Simulation summary

r2SCAN run on tetragonal La2Ni3AuSi4 (space group No. 115) finished: calculated E_g (with SOC) = 0.00 eV
HSE06 run on Ba2CeFeO6 (space group Fm-3m) finished: maximum absolute local magnetic moment on Fe (atomic-sphere integration) = 3.67 μB
r2SCAN run on orthorhombic Sr3Zn4Si4 (space group No. 71) finished: L* = 73, a* (CIELAB colour) = -3, colour coordinate b* = -7, CIE 1976 a,b chroma = 8
PBE run on orthorhombic LuFeO3 finished: spin magnetic moment of Fe = 3.53 μB [experiment: LuFeO3 (P63cm): ordered moment = 2.84 μB (for Fe, 6 K, neutron diffraction)]